First-principles data

We ran linear response in r2SCAN on Mo2AlSi3 (P3112, #151) (spin-orbit: if heavy) and found that its electron-phonon coupling λ is 0.21. We ran r2SCAN+rVV10 on Mn2Pd5Au5 (C2/m, #12) and found that its magnetic moment is 0.8 μB per atom. When stetindite (CeSiO4) is calculated with r2SCAN, the formation energy is -3.3 eV per atom. In the lab, CeSiO4 (I41/amd) shows a formation enthalpy of -1972 kJ/mol (powder, 298 K, oxide melt solution calorimetry). We ran r2SCAN on BaAu4Sn (Cmcm, #63) and found that its width of hyperbolic range is 0.00 eV and its mean interband ε2 from 800 to 2500 nm is 33. When Cu2WS4 on antimonene is calculated with r2SCAN+rVV10 with HSE06 band edges, the electron barrier from the lower sheet into the upper is -0.331 eV. We ran r2SCAN+rVV10 with HSE06 band edges on a tetragonal SrWO4(101)/tetragonal CuInS2(101) stack and found that its valence offset (film less substrate) is -2.71 eV and its conduction offset (film less substrate) is 2.05 eV. When Nb_Mg in Mg2PN3 (Cmc21, #36) (site fraction 1/12) is calculated with SevenNet-0+D3(BJ) (machine-learned potential), the substitution energy is 3.7 eV. We ran r2SCAN on LiLaOS (P4/nmm) and found that its distance to the next valence band is 0.00 eV. When Fr2MnS2 (Ibam) is calculated with r2SCAN, the mean field temperature is 608 K, the Curie Weiss temperature is -632 K, the magnon bandwidth is 64 meV and the fastest magnon speed is 31 km/s. We ran PET-MAD-S 1.6 (machine-learned potential) on Ti2TaRu3 (Cmmm) (remark: without LO-TO splitting) and found that its highest zone-center phonon is 253 cm⁻¹. When Ti2RhPtZn2 (P-6m2, #187) is calculated with PET-OMat-S (machine-learned potential), the shear modulus (Hill average) is 35.98 GPa, the Young's modulus (Hill average) is 100.0 GPa, the elastic constant C11 is 245.6 GPa, the elastic constant C12 is 151.2 GPa, the elastic constant C13 is 88.54 GPa and the elastic constant C33 is 228.2 GPa. When Y4Zn (C2/m) is calculated with r2SCAN, the resistivity times mean free path along worst axis is 70.0 ×10⁻¹⁶ Ω m².